Computed values

BaPb2F6 in I4/mmm | HSEsol | calculated least direct gap 5.95 eV | calculated band gap with spin-orbit coupling 4.97 eV | density 6.97 g/cm³ | energy above competing phases 5 meV/atom
NaBiTi2O6 in Amm2 | r2SCAN+rVV10 | volume 11.7 Å³ per atom
Zr3V in Fm-3m | SevenNet-0 (machine-learned potential) (remark: doubtful: the cell and its end members may not have kept one structure) | energy of mixing from V and Zr in the Im-3m structure 189.5 meV/atom
LiP (lithium monophosphide) in P21/c | PBE | net moment 0.00 μB per atom
LaCeCl6 in P-6 | PBE | energy of formation -2.36 eV per atom
antifluorite dipotassium monosulfide | GW (G₀W₀@PBE) | calculated smallest direct gap 4.395 eV
YHfN2F in Pna21 | HSE06 | calculated least direct gap 3.56 eV
PdSi2Se5 in Cm | optB86b-vdW | volume 25.3 Å³ per atom
SiAs (silicon monoarsenide) in P2/m | r2SCAN | density 3.03 g/cm³ | energy above competing phases 27 meV/atom | cohesive energy 3.87 eV/atom [experimental value: SiAs (C2/m): density 3.76 g/cm³]
Cu2AlBS4 in Pmn21 | r2SCAN+rVV10 | net moment 0.00 μB per atom
ScRuPdAl in F-43m | r2SCAN | shear modulus 84 GPa | Young's modulus 216 GPa
Li2BaSn in P63mc | r2SCAN | density 3.64 g/cm³ | energy above competing phases 51 meV/atom | cohesive energy 2.63 eV/atom | states at Fermi level 0.02 per eV per atom
ZrNCl (zirconium chloronitride) in R-3m | PBE+D3(BJ) | lowest optical phonon at the zone centre (negative if imaginary) 123.4 cm⁻¹ | mean lattice thermal conductivity at 300 K 12.45 W/(m K) | lattice thermal conductivity across the c axis at 300 K 17.79 W/(m K) | lattice thermal conductivity along the c axis at 300 K 1.784 W/(m K) | mean lattice thermal conductivity at 300 K with a single isotope of each element 13.09 W/(m K)
TiTaCN in P3m1, on the lattice of ZrTaCN | r2SCAN | resistivity at 300 K 52.1 μΩ cm
AgAl in P3m1 | PBEsol | density of states within about 0.2 eV of the Fermi level 0.267 states/eV per atom | mean Fermi velocity 8.652 10⁵ m/s | Drude plasma energy (mean over directions) 6.819 eV | Drude plasma energy (in the basal plane) 6.936 eV | Drude plasma energy (along c) 6.580 eV | resistivity times mean free path, ρλ (mean over directions) 11.46 10⁻¹⁶ Ω m²
LuZrTcBe in P4mm | linear response in PBEsol | electron-phonon coupling λ 0.50
LiAu2PS4 in I222 | derived from perturbation theory for the dielectric response (r2SCAN) | birefringence within the layers 0.361
Sc2AlN3 in I4/mmm | PBEsol | energy of formation -1.74 eV per atom
Ga2Al3 in P4/mmm | r2SCAN | energy of formation 0.04 eV per atom
NbMoRu2 in P4/mmm | PBEsol | lattice constant a 2.838 Å | lattice constant c 7.401 Å
antifluorite Mg2Sn in Fm-3m | optB88-vdW | lowest optical phonon at the zone centre (negative if imaginary) 176.8 cm⁻¹
CsCl-type caesium auride | HSEsol | net moment 0.00 μB per atom
InGa2P2As in P3m1 | GFN1-xTB (tight binding) | elastic constant C44 29.67 GPa | Poisson's ratio (Hill average) 0.294 | Vickers hardness (empirical estimate) 4.931 GPa | longitudinal speed of sound in a polycrystal 4.951 km/s | transverse speed of sound in a polycrystal 2.672 km/s | elastic Debye temperature 309.3 K
AuIn2 in Fm-3m, at 2 GPa | r2SCAN | volume 23.0 Å³ per atom [experimental value: AuIn2 (Fm-3m) at ambient pressure: volume 22.91 Å³/atom (diffraction)]
Li4Sc5Po6Te4 in P-3m1 | r2SCAN+rVV10 | density 6.37 g/cm³ | energy above competing phases 37 meV/atom | cohesive energy 3.91 eV/atom | states at Fermi level 0.15 per eV per atom
NaIr2O6 in P-31m | r2SCAN | volume 13.0 Å³ per atom
cubic boron monophosphide | PBEsol+D3(BJ) | mean electron mass 0.30 electron masses [experimental value: electron mass 0.67 m_e (zincblende, 300 K)]
SnPtSe4 in C2/m, 2D form, 2 layers | vdW-DF | cleavage energy 0.24 J/m²
Tl5Tm2Bi3Te10 in Cmcm | r2SCAN+rVV10 | energy of formation -0.68 eV per atom
Zr3Cu4Si4 in Immm | r2SCAN | density 6.51 g/cm³ | energy above competing phases -6 meV/atom | cohesive energy 5.29 eV/atom | states at Fermi level 0.44 per eV per atom
KLi3TiSe4 in P-43m, temperature: 600, doping: 21 | r2SCAN | conductivity mass with 10²¹ electrons per cm³ at 600 K 3.70 mₑ | complexity factor with 10²¹ electrons per cm³ at 600 K 1.1 | peak power factor with electrons at 600 K for 10 fs along the best axis 23.4 μW/(cm K²) | conductivity mass with 10²¹ holes per cm³ at 600 K 2.76 mₑ | complexity factor with 10²¹ holes per cm³ at 600 K 1.4 | peak power factor with holes at 600 K for 10 fs along the best axis 28.1 μW/(cm K²)
LiMn2Ge2 in I4/mmm | r2SCAN | density 4.93 g/cm³ | energy above competing phases 77 meV/atom | cohesive energy 3.32 eV/atom | states at Fermi level 0.41 per eV per atom